DFT results

Task: estimate the PBEsol on HSE06 bands+SOC result for Rb2NaLiTe2 (space group P-4m2).
Answer: mean mobility of electrons over crystal directions at 300 K 89.32 cm²/(V s), electron mobility perpendicular to the c axis at 300 K 88.28 cm²/(V s) and μ_e along c at 300 K 91.41 cm²/(V s)

In the lab, AgCaSb (Pnma) shows a hole mobility of 173 cm²/(V s) (polycrystal, 6e+19 carriers per cm³, 322 K, Hall mobility, van der Pauw Hall effect).
Q: What does PBEsol on HSE06 bands+SOC give for AgCaSb (space group F-43m, cubic)?
A: The mean mobility of electrons over crystal directions at 300 K is 126.8 cm²/(V s) and the hole mobility μ_h at 300 K (averaged over directions) is 1012 cm²/(V s).

Q: What does PBEsol on HSE06 bands+SOC give for Sr2SeTe (space group R-3m)?
A: The mean mobility of electrons over crystal directions at 300 K is 57.25 cm²/(V s), the electron mobility perpendicular to the c axis at 300 K is 57.55 cm²/(V s), the μ_e along c at 300 K is 56.64 cm²/(V s), the hole mobility μ_h at 300 K (averaged over directions) is 39.25 cm²/(V s), the in-plane (ab) hole mobility at 300 K is 46.75 cm²/(V s) and the mobility of holes in the c direction at 300 K is 24.26 cm²/(V s).

Q: What does PBEsol on HSE06 bands+SOC give for MgZrN2 (space group R-3m) (+1% biaxial strain in the (0001) plane)?
A: The mean mobility of electrons over crystal directions at 300 K is 261.1 cm²/(V s), the μ_n (∥ strain plane, avg., 300 K) is 265.5 cm²/(V s), the μ_e at 300 K (⊥ strained plane) is 252.4 cm²/(V s), the hole mobility μ_h at 300 K (averaged over directions) is 51.67 cm²/(V s), the mean μ_p within the strained plane at T = 300 K is 31.60 cm²/(V s) and the hole mobility perpendicular to the strained plane at 300 K is 91.82 cm²/(V s).

Task: estimate the PBEsol on HSE06 bands+SOC result for K2LiSb (space group R3m, rhombohedral).
Answer: mean mobility of electrons over crystal directions at 300 K 243.1 cm²/(V s), electron mobility perpendicular to the c axis at 300 K 248.0 cm²/(V s), μ_e along c at 300 K 233.4 cm²/(V s), hole mobility μ_h at 300 K (averaged over directions) 21.16 cm²/(V s), in-plane (ab) hole mobility at 300 K 30.71 cm²/(V s) and mobility of holes in the c direction at 300 K 2.066 cm²/(V s)